Task: estimate the r2SCAN+SOC result for NbRu2 [I4/mmm].
Answer: electronic density of states near the Fermi level (within about 0.2 eV) 0.733 states/eV per atom and average Fermi velocity 4.606 10⁵ m/s

Task: estimate the r2SCAN meta-GGA result for Cu3Si [Pm-3m].
Answer: D_calc 7.81 g/cm^3, E_coh 4.13 eV per atom and N(EF) 0.269 per eV per atom

Task: estimate the r2SCAN meta-GGA result for Li2Ca [P63/mmc].
Answer: D_calc 1.03 g/cm^3, E_coh 1.69 eV per atom and N(EF) 0.70 per eV per atom

Experiment gives Mg(OH)2 (P-3m1) a volume of 8.20 Å³/atom (diffraction).
Q: What does vdW-DF-cx give for brucite (Mg(OH)2)?
A: The volume is 8.0 Å^3/atom.

Task: estimate the r2SCAN meta-GGA result for SiGe [Pmma] (-0.5% biaxial strain in the (001) plane).
Answer: volume 21.2 Å^3/atom

Task: estimate the a fit to the RPA's screening (on r2SCAN's bands) result for ZnAl2Se4 [I-4].
Answer: range-separation parameter 1.21 Å⁻¹

Task: estimate the r2SCAN meta-GGA result for CuBe [Pm-3m].
Answer: net spin moment 0.00 Bohr magnetons per atom

Task: estimate the GGA-PBEsol result for ScAl2GaN4 [R-3m].
Answer: lowest ω_opt(Γ) (< 0 if imaginary) 126.8 cm-1, average high-frequency dielectric constant 7.400, static refractive index n(0) averaged over directions 2.720 and optical anisotropy Δn (ne − no) -0.050

Q: What does r2SCAN+U give for KCr2F6 [I-4m2]?
A: The volume is 14.1 Å^3/atom.

Q: What does HSE06 hybrid DFT give for ordered GaSe0.25S0.75 [P3m1]?
A: The calculated energy gap is 2.24 eV.

Task: estimate the r2SCAN meta-GGA result for CsCr5S8 [C2/m].
Answer: average voltage vs. Li down to 0.05 V 1.26 V, lithium storage capacity with a lower cutoff voltage of 0.05 V 660 mAh/g and volumetric change when discharged against lithium to a 0.05 V cut-off 105 %

Task: estimate the GGA-PBEsol result for MoPt2 [Immm].
Answer: isotropic aggregate VS 2.938 km s⁻¹ and Debye temperature derived from elastic moduli 396.5 K